crystal; symmetry; case; lab value; theory; remark; result
Ca₂BN₂H(100) surface; Pnma, #62; Ca-terminated, with H beneath, from the bulk band edges; -; HSE06 hybrid DFT; -; surface EA -0.26 eV
Er₃CuSiS₇(112̄0) surface; P6₃, #173; terminated by Er (out of ErS), with Er, S (out of ErS) and 2 S beneath, from the bulk band edges; -; r2SCAN meta-GGA; 4f levels left out; surface EA 2.17 eV
ordered Hf₀.₈Zr₀.₂Se₂; -; 2D slab; -; HISS+SOC; -; EA 4.83 eV
SrSnF₆(001) surface; Fm3̄m, #225; 8.7 Å film; -; r2SCAN meta-GGA; -; surface EA 3.33 eV
MoO₃ (molybdic oxide); Cmcm, #63; (110) face, O-terminated, with Mo beneath, from the bulk band edges; MoO3 (Pnma): surface electron affinity = 6.4 eV; HSE06 hybrid DFT; -; surface EA 5.87 eV
RbHgBiBr₆(112̄0) surface; P312, #149; 11.0 Å film; -; HSEsol; -; surface EA 3.64 eV
GaMo₄Te₄Se₄(311) surface; F4̄3m, #216; TeSe-terminated, with Ga beneath, from the bulk band edges; -; HSE06 hybrid DFT; -; surface EA 4.66 eV
RbFe(SeO3)(SeO4); R-3m; (10-110) surface, ending in O over O, O and Se, from the bulk band edges; -; r2SCAN+U; -; surface EA 5.13 eV
BaSrCaMgSi₂O₈(112̄0) surface; P3m1, #156; terminated by 2 O, with BaSrCaMgSi₂O₄ beneath, from the bulk band edges; -; r2SCAN meta-GGA; -; surface EA 0.62 eV
monoclinic scandium oxide fluoride(001) surface; -; O-terminated, with F beneath, from the bulk band edges; -; r2SCAN meta-GGA; -; surface EA 3.01 eV
Bi2OSe2; P4/nmm; (100) surface, ending in Bi2OSe2 over Bi2OSe2, from the bulk band edges; -; r2SCAN+rVV10; -; surface EA 4.15 eV
Fe2InO4; P2/c; (20-1) surface, ending in O over Fe, O, O, In, O, Fe and O, from the bulk band edges; -; HSE06 hybrid DFT; -; surface EA 3.62 eV
SrFe3(P2O7)2; P21/c; (100) surface, ending in O (out of PO) over half a plane of Sr, P (out of PO) and O, from the bulk band edges; -; r2SCAN+U; -; surface EA 2.30 eV
Ba₂ZnS₃(100) surface; Pnma, #62; Zn-terminated, with S beneath, from the bulk band edges; -; HSE06 hybrid DFT; -; surface EA 2.56 eV
rock-salt CaSe; Fm-3m; (100) surface, ending in CaSe over CaSe, from the bulk band edges; CaSe (Fm-3m): surface electron affinity = 2.32 eV (temperature dependence of conductivity and thermionic emission); HSE06 hybrid DFT; -; surface EA 2.20 eV
ordered SnS₁.₅Se₀.₅; P1̄, #2; 2D slab, 1 layer; -; HSE06+D3; -; surface EA 4.95 eV
MnS₂ (manganese disulphide); -; 2D slab; -; mBEEF; -; EA 5.62 eV
ordered Mg₀.₄Cd₀.₂Zn₀.₄Se(010) surface; Imm2, #44; ZnSe-terminated, with CdSe beneath, from the bulk band edges; -; HSE06 hybrid DFT; -; surface EA 3.98 eV
ordered Sr₀.₅Ca₀.₅Te(101̄7) surface; R3̄m, #166; terminated by half a plane of Sr, with Te beneath, from the bulk band edges; -; r2SCAN+rVV10; -; surface EA 2.36 eV
ordered In₀.₅Al₀.₅P₀.₅Sb₀.₅(112̄0) surface; R3m, #160; 10.5 Å film; -; r2SCAN+rVV10; -; surface EA 4.18 eV
Ca₃SeS₂(101̄1) surface; P3̄m1, #164; terminated by half a plane of Se, with Ca beneath, from the bulk band edges; -; HSE06 hybrid DFT; -; surface EA 2.58 eV
MnP₂O₆ (manganese(II) metaphosphate); C2/c, #15; (100) face, O-terminated, with P beneath, from the bulk band edges; -; r2SCAN+U; -; surface EA 2.98 eV
Ba₃SiO(011) surface; Imma, #74; terminated by half a plane of Ba, with Si beneath, from the bulk band edges; -; r2SCAN+rVV10; -; surface EA 2.44 eV
ordered In₀.₈₇₅Ga₀.₁₂₅P(100) surface; F4̄3m, #216; terminated by half a plane of In, with 4 P beneath, from the bulk band edges; -; r2SCAN+rVV10; -; surface EA 3.86 eV
PKU-5 (Al4B6O15); -; (10-10) surface, ending in O over B (out of BO2), O, BO (out of B4O4) and O, from the bulk band edges; -; r2SCAN meta-GGA; -; surface EA 1.99 eV
BiSeBr; P63mc; sheet, 2 layers; -; rev-vdW-DF2; doubtful; surface EA 5.42 eV
InSbS(401̄) surface; C2/m, #12; Sb-terminated, with In beneath, from the bulk band edges; -; HSE06 hybrid DFT; -; surface EA 3.94 eV
CeNbO₄ (cerium orthoniobate); C2/c, #15; (111̄) face, O-terminated, with Nb beneath, from the bulk band edges; -; HSE06 hybrid DFT; -; surface EA 4.03 eV
MnGeO₄(110) surface; Cmmm, #65; O-terminated, with Ge beneath, from the bulk band edges; -; r2SCAN+U; -; surface EA 7.24 eV
Ti₆Ga₂O(111) surface; Fm3̄m, #225; Ti₃Ga-terminated, with Ti₃Ga beneath, from the bulk band edges; -; r2SCAN meta-GGA; -; surface EA 4.34 eV
YAgSn₂S₄(100) surface; P2/m, #10; terminated by half a plane of AgSn, with 2 S beneath, from the bulk band edges; -; HSE06 hybrid DFT; -; surface EA 2.97 eV
AlAsO₄ (aluminium arsenate); P3₁21, #152; (101̄0) face, terminated by half a plane of AlAs, with 2 O beneath, from the bulk band edges; -; r2SCAN meta-GGA; -; surface EA 3.46 eV